As measured, Zr3Si (P42/n, 32 atoms per cell) is found to have a volume of the unit cell of 660.6 Å³.